{"compound": "YMg(100) (Pm3̄m)/ZnO(112̄0) (P6₃mc) Schottky contact", "method": "r²SCAN+rVV10 with HSE06 band edges", "remark": "this method failed a lab check: a barrier's change between two metals on one substrate", "Schottky barrier height for electrons [eV]": -0.0107, "Schottky barrier height for holes [eV]": 2.53}
{"compound": "Ir₅CuZn₆", "space_group": "#65", "method": "r²SCAN", "volume per atom [Å^3/atom]": 13.4}
{"compound": "RbSmO2", "space_group": "R-3m", "system": "at 300 K", "method": "r²SCAN", "median heat-carrier speed in the least thermally conductive direction [km s⁻¹]": 1.6, "median lifetime of heat-carrying phonons along the direction of lowest thermal conductivity [ps]": 11}
{"compound": "Ba2SbBr", "space_group": "R-3m", "method": "HSE", "C33 [GPa]": 25.38, "C44 [GPa]": 12.08, "isotropic Poisson ratio (VRH)": 0.267, "aggregate compressional wave velocity VP [km s⁻¹]": 2.833, "transverse elastic wave velocity in the polycrystal [km s⁻¹]": 1.599, "Debye temperature derived from elastic moduli [K]": 151.2}
{"compound": "Au3V2O8", "space_group": "P-1", "method": "r²SCAN+U", "incompressibility [GPa]": 57}
{"compound": "AlPAs (As fraction 0.108)", "space_group": "#216", "system": "randomly mixed alloy", "method": "HSE", "calculated band gap including spin-orbit coupling [eV]": 2.21, "calculated band gap bowing parameter [eV]": 0.27}
{"compound": "Ba₂Fe₂OS₂F₂", "space_group": "#139", "measured": "volume 18.03 Å³/atom (diffraction)", "method": "r²SCAN", "volume per atom [Å^3/atom]": 18.0}
{"compound": "orthorhombic gallium(III) selenide", "measured": "Ga2Se3 (α, sphalerite, F-43m): smallest direct gap 2.1 eV; Ga2Se3 (β, Cc): band gap 1.98 eV (300 K, electrical)", "method": "GW (G0W0 from r²SCAN)", "calculated Eg^dir [eV]": 2.06, "renormalisation factor Z at the valence-band maximum": 0.77, "QP weight at the CBM": 0.80, "calculated band gap including spin-orbit coupling [eV]": 1.95, "calculated direct gap Eg,dir with spin-orbit coupling included [eV]": 2.04}
{"compound": "Sr₃P₆O₆N₈", "space_group": "#147", "system": "Sr vacancy defect (VSr), Wyckoff position 2d (1/3, 2/3, 0.12)", "method": "r²SCAN with HSE06 band edges", "ZPL (e⁻ capture at q = -1) [eV]": 5.00, "lattice relaxation energy for electron capture by the -1 charge state [eV]": 0.91, "⟨ħω⟩ (e⁻ capture, initial q = -1) [meV]": 95, "lower bound on the Huang–Rhys factor S for electron capture in charge state -1": 9.6, "classical electron capture barrier for charge state -1 [eV]": 4.58, "Eem (radiative e⁻ capture, initial charge -1) [eV]": 4.09}
{"compound": "RhP3O9", "space_group": "Cc", "method": "r²SCAN", "elastic stiffness constant C11 [GPa]": 133, "elastic stiffness constant C12 [GPa]": 55.4, "elastic stiffness constant C13 [GPa]": 33.6, "elastic stiffness constant C22 [GPa]": 156, "elastic stiffness constant C23 [GPa]": 57.9, "elastic stiffness constant C33 [GPa]": 103}
{"compound": "Yb₂NCl₃", "space_group": "#2", "method": "r²SCAN", "EFG tensor eigenvalue Vzz for N [×10²¹ V/m²]": 5.71, "electric field gradient asymmetry η at the nitrogen nucleus": 0.93, "N NQCC (absolute value) [MHz]": 2.82, "highest pure quadrupole resonance frequency of nitrogen [MHz]": 2.77}
{"compound": "Fe(110) on MgTiO₃(101̄4) (ilmenite type)", "method": "r²SCAN+rVV10", "interfacial distance [Å]": 1.28}
{"compound": "Ni₃GeSe₂S₂", "space_group": "#5", "method": "r²SCAN", "magnetization M [Bohr magnetons per atom]": 0.00}
{"compound": "Ba₂CaAl₂As₄", "space_group": "#12", "method": "PET-OMAD-S (machine-learned potential)", "volume per atom [Å^3/atom]": 26.2}
{"compound": "W2N", "space_group": "P63/mmc", "method": "GGA-PBEsol", "lowest Γ-point phonon frequency excluding acoustic modes (imaginary reported as negative) [1/cm]": 46.38}
{"compound": "HfZrSnS₆", "space_group": "#146", "system": "2D sheet, 2 layers thick", "method": "HSE06+D3", "surface IP [eV]": 7.28}
{"compound": "LaPd4Au", "space_group": "F-43m", "method": "r²SCAN", "calculated band gap including spin-orbit coupling [eV]": 0.00}
{"compound": "Tl₂ZnVF₆", "space_group": "#225", "method": "r²SCAN+U", "energy above the ground-state hull [meV per atom]": 2, "crystallographic density Dx [g/cc]": 7.39, "E_form (SOC) [eV per atom]": -2.444}
{"compound": "ε-titanium monoxide", "method": "r²SCAN", "magnetization M [Bohr magnetons per atom]": 0.00}
{"compound": "AgInW2O8", "space_group": "C2/c", "method": "r²SCAN", "incompressibility [GPa]": 130}
{"compound": "Ba₂Pb₂NiFe₂O₈", "space_group": "#139", "method": "r²SCAN+U+rVV10", "crystallographic density Dx [g/cc]": 7.13, "energy relative to competing phases [meV per atom]": 86, "Fermi-level density of states [per eV per atom]": 0.15}
{"compound": "NaY₃F₁₀", "space_group": "#225", "method": "HSE", "calculated Eg^dir [eV]": 8.70, "calculated band gap including spin-orbit coupling [eV]": 8.70}
{"compound": "LiCa₂NiH₆", "space_group": "#225", "method": "r²SCAN", "volume per atom [Å^3/atom]": 9.2}
{"compound": "(101̄1) RbTmS₂ surface", "space_group": "#166", "system": "terminated by half a plane of Rb over S", "method": "r²SCAN+rVV10", "shift of the outer Rb atoms toward the vacuum, relative to the slab midplane [Å]": 0.30}